Crystal  Symmetry  Case  Method  Remark  Result  expt.
Ag2CuSbSe4  Amm2  -  DFT-HSE06  -  N(E) within ~0.4 eV of E<sub>F</sub> 0.357 states/eV per atom  -
USn  R-3m, #166  uniaxial [0001] strain of +1.6%  DFT-r2SCAN  doubtful  lowest ω<sub>opt</sub>(Γ) (< 0 if imaginary) 51.57 cm⁻¹  -
Al<sub>3</sub>AsSb<sub>2</sub>  P3m1, #156  -  DFT-PBEsol  -  shear sound speed (polycrystalline) 2.763 km/s; θ<sub>D</sub>^el 304.7 K  -
Rb<sub>2</sub>KCu<sub>3</sub>Bi<sub>2</sub>  R-3m, #166  in the Rb<sub>2</sub>KCu<sub>3</sub>Sb<sub>2</sub> lattice  DFT-HSE06  -  mean NN distance 3.043 Å; mean Bi-site bond distance (CN = 3) 2.605 Å  -
U<sub>3</sub>Si  I4/mmm, #139  starting from the C2/m structure  DFT-PBEsol  -  formation energy per atom -0.24 eV atom⁻¹  U3Si (I4/mcm): formation enthalpy -100 kJ/mol (fluorine bomb calorimetry)
In<sub>2</sub>B<sub>2</sub>N<sub>3</sub>Sb  Imm2, #44  -  vdW-DF3-opt1  -  N(E) within ~0.2 eV of E<sub>F</sub> 0.181 states/eV per atom  -
Cd<sub>4</sub>Bi  P-3m1, #164  -  DFT-r2SCAN  -  calculated density 8.890 g/cm³; mean NN distance 3.081 Å; cell length a 3.401 Å; length of lattice vector c 12.28 Å; mean Cd-site bond distance (CN = 12) 3.250 Å  -
Hf2Al6Si  C2/m  -  DFT-r2SCAN  -  ε<sub>2</sub> at 3 eV excluding the intraband (Drude) term 22; ε<sub>2</sub> at 5 eV excluding the intraband (Drude) term 8.9  -
Ba<sub>3</sub>RhAu<sub>2</sub>  Pnma, #62  -  DFT-r2SCAN  -  Ba 5p PDOS per atom integrated over occupied states 6.0; band center ε_5p − E<sub>F</sub> of occupied Ba states -14.07 eV; Rh 4d PDOS per atom integrated over occupied states 9.0; band center ε_4d − E<sub>F</sub> of occupied Rh states -1.47 eV; Au 5d PDOS per atom integrated over occupied states 9.8; band center ε_5d − E<sub>F</sub> of occupied Au states -4.53 eV  -
LaO(OH)  P2<sub>1</sub>/m, #11  -  DFT-r2SCAN  -  average QTAIM atomic volume of La 19.0 Å^3; average QTAIM atomic volume of O 15.8 Å^3; average QTAIM atomic volume of H 3.1 Å^3  -
In<sub>2</sub>AlBAs<sub>4</sub>  Amm2, #38  in the In<sub>2</sub>AlBP<sub>4</sub> lattice  DFT-HSE06  -  lowest ω<sub>opt</sub>(Γ) (< 0 if imaginary) 33.12 cm⁻¹  -
YAsSe  I4/mmm, #139  -  DFT-r2SCAN  -  Y 4d PDOS per atom integrated over occupied states 1.9; As 4s PDOS per atom integrated over occupied states 1.7; band center ε_4s − E<sub>F</sub> of occupied As states -10.52 eV; As 4p PDOS per atom integrated over occupied states 3.4; band center ε_4p − E<sub>F</sub> of occupied As states -2.83 eV; Se 4p PDOS per atom integrated over occupied states 4.6  -
chalcopyrite AgGaSe<sub>2</sub>  -  positive charge carriers (holes)  r²SCAN with spin–orbit coupling  The undoped crystal's own electrons and holes change the coefficient by 10 μV/K or more up to 10¹⁸ per cm³ at 900 K, and the second set's often at heavier doping and lower temperature too. Those values hang on the gap, and on giving electrons and holes the same relaxation time. r2SCAN usually makes a gap too narrow. HSE06 gives these bands a gap of 1.41 eV  maximum power factor divided by relaxation time at 300 K 10 ×10¹⁰ W/(m K² s); maximum power factor divided by relaxation time at 600 K 29 ×10¹⁰ W/(m K² s); maximum power factor divided by relaxation time at 900 K 45 ×10¹⁰ W/(m K² s)  -
NbVO<sub>4</sub>F<sub>2</sub>  Pmn2<sub>1</sub>, #31  non-spin-polarized  r²SCAN+rVV10  -  calculated density 3.97 g/cm³; E<sub>coh</sub> 5.95 eV atom⁻¹  -
CaYPS  R3m, #160  -  DFT-r2SCAN  -  m<sub>e</sub>* in the ab plane 0.33 m_e; conduction-band effective mass along c 0.34 m_e  -
YScWO<sub>6</sub>  P-31c, #163  -  DFT-r2SCAN  -  frequency of the highest polar LO mode 756 cm⁻¹  -
Li<sub>3</sub>PrPm<sub>2</sub>Se<sub>6</sub>  C2/m, #12  -  DFT-r2SCAN  -  electron DOS mass m<sub>de</sub> 1.1 m_e; 300 K effective density of conduction-band states N<sub>C</sub> 3e+19 cm⁻³; gap to the next-higher conduction band 0.55 eV; m<sub>h</sub>* 0.74 m_e; hole DOS mass m<sub>dh</sub> 1.4 m_e; effective density of states in the valence band at 300 K 4.3e+19 cm⁻³  -
ScPt<sub>2</sub>In  P4/mmm, #123  -  DFT-r2SCAN  -  ε<sub>2</sub> at 0.5 eV excluding the intraband (Drude) term 26; ε<sub>2</sub> at 0.75 eV excluding the intraband (Drude) term 25; ε<sub>2</sub> at 1 eV excluding the intraband (Drude) term 13; ε<sub>2</sub> at 1.25 eV excluding the intraband (Drude) term 11; ε<sub>2</sub> at 1.5 eV excluding the intraband (Drude) term 26; ε<sub>2</sub> at 2 eV excluding the intraband (Drude) term 25  -
In<sub>2</sub>GeTe  I-42d, #122  absolute temperature 300 K  r²SCAN+rVV10  -  κ<sub>L</sub> 5.4 W m⁻¹ K⁻¹; lattice thermal conductivity κ<sub>pure</sub> of isotopically pure material 5.4 W m⁻¹ K⁻¹; κ<sub>lat</sub> (grain size 100 nm) 2.8 W m⁻¹ K⁻¹; phonon thermal diffusivity D<sub>ph</sub> 4.3 mm²/s; isochoric heat capacity per unit volume 1.24 MJ/(m³ K); anharmonic linewidth/frequency (heat-capacity-weighted, %) 1.0  -
Sc<sub>3</sub>ZrGe<sub>2</sub>C<sub>2</sub>  P3m1, #156  -  DFT-r2SCAN  -  formation energy per atom -0.80 eV atom⁻¹  -
MoMnCo<sub>4</sub>  F-43m, #216  -  DFT-r2SCAN  -  Mo 4d PDOS per atom integrated over occupied states 5.4; band center ε_4d − E<sub>F</sub> of occupied Mo states -3.01 eV; Mn 3d PDOS per atom integrated over occupied states 5.6; band center ε_3d − E<sub>F</sub> of occupied Mn states -2.79 eV; Co 3d PDOS per atom integrated over occupied states 7.8; band center ε_3d − E<sub>F</sub> of occupied Co states -3.04 eV  -
MgCdSeS  P1, #1  -  PET-MAD-S 1.6 (machine-learned potential)  -  lowest ω<sub>opt</sub>(Γ) (< 0 if imaginary) 38.44 cm⁻¹  -
CoBO<sub>3</sub>  R-3c, #167  -  r²SCAN+U  -  wavenumber of the most intense infrared band 1251 cm⁻¹; integrated IR intensity (strongest peak) 2476 km/mol; combined IR intensity of all vibrational modes 3665 km/mol; frequency of the highest polar LO mode 1358 cm⁻¹  -
PuHSe  P-6m2, #187  -  DFT-r2SCAN  -  electronic density of states at the Fermi level N(E<sub>F</sub>) 0.13 per eV per atom  -
InRh<sub>3</sub>Te<sub>2</sub>S<sub>3</sub>  Pca2<sub>1</sub>, #29  -  r²SCAN+rVV10  -  calculated density 7.70 g/cm³; E<sub>coh</sub> 4.36 eV atom⁻¹; density of states at the Fermi energy 0.036 per eV per atom  -
TiTa<sub>2</sub>NbB<sub>4</sub>  Pmm2, #25  -  DFT-r2SCAN  -  B 2p PDOS per atom integrated over occupied states 2.5; band center ε_2p − E<sub>F</sub> of occupied B states -4.12 eV  -
FrFeF<sub>6</sub>  R-3m, #166  -  r²SCAN+U  -  E<sub>hull</sub> 0.0 meV/atom; calculated density 4.49 g/cm³; heat of formation with spin-orbit effects included -2.251 eV atom⁻¹  -
2H-WSe<sub>2</sub>  P6<sub>3</sub>/mmc, #194  electrons as charge carriers  HSE06 with spin–orbit coupling  -  S at carrier concentration 1e+18 cm⁻³ and T = 600 K -651 μV/K; S at carrier concentration 1e+19 cm⁻³ and T = 600 K -454 μV/K; S at carrier concentration 1e+20 cm⁻³ and T = 600 K -261 μV/K; S at carrier concentration 1e+21 cm⁻³ and T = 600 K -108 μV/K  -
Ti<sub>3</sub>PtB<sub>4</sub>  Pmmm, #47  -  optPBE-vdW  -  formation energy per atom -0.98 eV atom⁻¹  -
K<sub>2</sub>PuI<sub>4</sub>Br<sub>2</sub>  C2/m, #12  -  r²SCAN+rVV10 shifted to the HSE06 gap  -  static refractive index n(0) 2.06; electronic part of the relative permittivity (ε<sub>el</sub>) 4.25; refractive index at a wavelength of 589 nm 2.24; birefringence Δn at long wavelengths 0.127; refractive-index anisotropy at 589 nm 0.512; E<sub>onset</sub> (direct absorption, α = 1/μm) 1.70 eV  -
PrNb<sub>3</sub>O<sub>9</sub>  P2<sub>1</sub>/c, #14  -  DFT-r2SCAN  -  average volume per atom 13.0 A^3/atom  volume 12.84 Å³/atom (293 K, diffraction)
MoO3-II  P21/m  -0.75% uniaxial strain along [001]  r²SCAN+rVV10  -  lowest ω<sub>opt</sub>(Γ) (< 0 if imaginary) 100.5 cm⁻¹  -